Q: What does r2SCAN+U give for O3 W1 (P6, no. 168)?
A: The volume per atom is 14 A^3/atom.
When O3 W1 (P21/c) is measured, the volume is 13.24 Å³/atom (diffraction).